In the gas phase, vanadium has an ionization energy of 6.75 eV as a free atom.

The measured ionization energy of neptunium is 6.27 eV.

In the gas phase, fluorine has an ionization energy of 17.42 eV as a free atom.

For thorium, the ionization energy is 6.31 eV.